Calculated properties

Compound  Space group  System  Theory  Remark  Result  observed
rock-salt RbH  -  -  GGA-PBEsol  -  volume 26 Å³ per atom  volume 27.50 Å³/atom (diffraction)
akimotoite (MgSiO3)  -  at 3 GPa  PET-OMAD-S (machine-learned potential)  without LO-TO splitting  highest zone-center phonon frequency 789 cm⁻¹  MgSiO3 (R-3) at ambient pressure: highest zone-centre phonon 802 cm⁻¹ (powder, 293 K, Raman spectroscopy)
LiCsO  Cmce  -  optB86b-vdW  -  density 4.40 g/cm³; energy above competing phases 25 meV/atom  -
B19 TiPt  Pmma  (001) surface, 9.6 Å film  r²SCAN  -  density of states within about 0.2 eV of the Fermi level 0.984 states/eV per atom  -
marcasite-type FeSe2  Pnnm  -  LDA  -  volume 16 Å³ per atom  volume 16.52 Å³/atom (198 K, diffraction)
Na3As-type Li3P  -  -  r²SCAN  -  volume 15 Å³ per atom  volume 14.63 Å³/atom (167 K, diffraction)
BeSm2B2O7  P212121  -  HSE  -  density 6.16 g/cm³; energy above competing phases 70 meV/atom  -
KCl3  P21/c  -  r2SCAN+rVV10  -  net magnetic moment 0.0 μB per atom  -
InS  I4/mcm  -  HSE  -  computed least direct gap 0.56 eV  InS (orthorhombic, Pnnm): smallest direct gap 2.58 eV (single crystal, 10 K, optical absorption)
LiH  P63/mmc  temperature: 600, bands: hse06, carriers: holes, doping: 20  strained cells' levels (r2SCAN, without spin-orbit coupling)  -  holes' deformation potential 1.5 eV  -
ZrCdF6  Fm-3m  -  GGA-PBE  -  formation energy -3.2 eV per atom  -
half-Heusler PtScSb  -  -  GW (G0W0 from PBEsol)  -  computed band gap 0.8 eV  -
KGeCl3  R3c  -  r²SCAN  -  volume 32 Å³ per atom  -
MgLi2C  P63/mmc  -  r²SCAN  -  volume 11 Å³ per atom  -
GeSiC2  R3m  +0.8% biaxial strain in the (0001) plane  GGA-PBEsol  -  lattice constant a 3.173 Å; lattice constant c 16.13 Å; density 4.417 g/cm³; mean distance to the nearest neighbour 1.772 Å; shortest distance from Ge to its first shell of neighbours 1.978 Å; longest distance from Ge to its first shell of neighbours 1.978 Å  -
GaYS2  R-3m  -  r2SCAN+rVV10  -  formation energy -1.5 eV per atom  -